## monoclinic NbW3Co4Ge4 (No. 6)
GGA-PBEsol results
mean density of states in a window of roughly ±0.4 eV centred on E_F: 0.709 states/eV per atom

## orthorhombic LaNiAl (No. 62)
r²SCAN results
position of the reflectivity dip: 560 nm
reflectance at the dip: 52 %

## Pd7GaAs2Te2 (I4/mmm)
r²SCAN results
ε′(633 nm): -15
ε″(633 nm): 24

## cubic silver orthomolybdate(311) surface
r²SCAN+rVV10 results
remark: may be polar
γ_surf: 0.67 J m⁻²

## tetragonal LaNi2SnSb (No. 129)
r²SCAN results
V_zz at the Sb nucleus: -18.8 ×10²¹ V/m²
asymmetry parameter η of the Sb EFG tensor: 0.00
magnitude of the Sb quadrupole coupling constant: 247 MHz
highest nuclear quadrupole resonance frequency of antimony: 74.2 MHz

## BaLaCuTeSe2 (Cmcm)
r²SCAN+rVV10 shifted to the HSE06 gap results
calculated excess of the optical onset over the energy gap: 0.58 eV
direct optical absorption onset E_onset at 10 μm⁻¹: 3.33 eV
linear absorption coefficient (direct transitions, 589 nm): 0.14 per μm
ideal PCE at 0.5 μm absorber thickness (direct transitions only): 12.5 %

## tetragonal Sr2Ag4InGa3 (No. 115)
r²SCAN results
calculated band gap: 0.00 eV

## NiAgBi2 (P-3m1)
r²SCAN results
volume-normalized absorption cross section of a small nanosphere in water (400–700 nm): 13 μm²/μm³
volume-normalized absorption cross section of a small nanosphere in water (700–1350 nm): 3.5 μm²/μm³

## Sr4GeP4 (P42/nmc)
r²SCAN+rVV10 results
conduction-band effective mass: 0.66 m_0

## orthorhombic AuSn4(010)/cubic PbTe(100) junction
r²SCAN+rVV10 results
shortest interatomic distance across the interface: 2.92 angstrom

## monoclinic La3Co2Ga4 (No. 12)
r²SCAN results
C11: 97.1 GPa
C12: 58.8 GPa
C13: 37.3 GPa
C22: 137 GPa
C23: 27.5 GPa
C33: 106 GPa

## hexagonal NbNi7 (No. 187), aluminum atom occupying a nickel lattice site (Al_Ni) (site 3 of 3), site fraction 1/21
r²SCAN results
a-axis length: 5.054 angstrom
c-axis lattice parameter: 4.121 angstrom
mean dopant-site bond length (CN = 12): 2.550 angstrom
per-atom volume change ΔV/V_0: 1.288 %

## Ag2ZnSnTe4 (I-4), (001) surface, ending in half a plane of AgZn over 2 Te, from the bulk band edges
HSE results
surface IP: 5.25 eV

## trigonal Ga3AlN3As (No. 156)
GGA-PBEsol results
lowest ω_opt(Γ) (< 0 if imaginary): 49.20 cm⁻¹

## monoclinic AuPS2 (No. 6)
r²SCAN+D4 results
calculated band gap: 0.87 eV

## monoclinic Sr6Si2NH (No. 14)
r²SCAN+rVV10 shifted to the HSE06 gap results
long-wavelength index of refraction: 3.22
high-frequency relative permittivity: 10.4
n(589 nm): 4.14
long-wavelength birefringence: 0.061
optical birefringence at 589 nm: 0.132
direct optical absorption onset E_onset at 1 μm⁻¹: 1.32 eV

## Cu(111) bonded to CaF2(111) (fluorite structure)
r²SCAN+rVV10 with HSE06 band edges results
n-type SBH: 4.03 eV

## cubic HfWTc2 (No. 225)
r²SCAN results
modulus of elasticity in shear: 128 GPa
Young's modulus E: 331 GPa

## 3C-carborundum (No. 216), boron atom occupying a carbon lattice site (B_C)
r²SCAN with HSE06 band edges results
remark: further charges may be stable
N_unpaired (q = 0): 1
N_unpaired (q = -1): 0.00

## Y8In2Ga (C2/m)
r²SCAN results
density: 5.24 g/cm³

## trigonal MoAlGe (No. 153)
r²SCAN results
modulus of elasticity in shear: 121 GPa
Young's modulus E: 296 GPa

## Ba2YTaO6 (I4/m)
GW (G₀W₀@r²SCAN) results
calculated smallest valence-to-conduction band separation at the same k-point: 5.64 eV
quasiparticle renormalization factor Z at the VBM: 0.76
spectral weight of the quasiparticle peak at the CBM: 0.82
calculated E_g^SOC: 5.52 eV
calculated lowest direct bandgap including spin-orbit interaction: 5.56 eV
measured: Ba2YTaO6 (Fm-3m): band gap = 4.6 eV (powder, diffuse reflectance)

## PbMn2F8 (I-42m)
HSE results
largest unsigned sphere-projected magnetic moment among manganese sites: 3.28 μB

## triclinic Li7V5S12 (No. 2)
r²SCAN results
mean atomic volume: 15.9 A^3/atom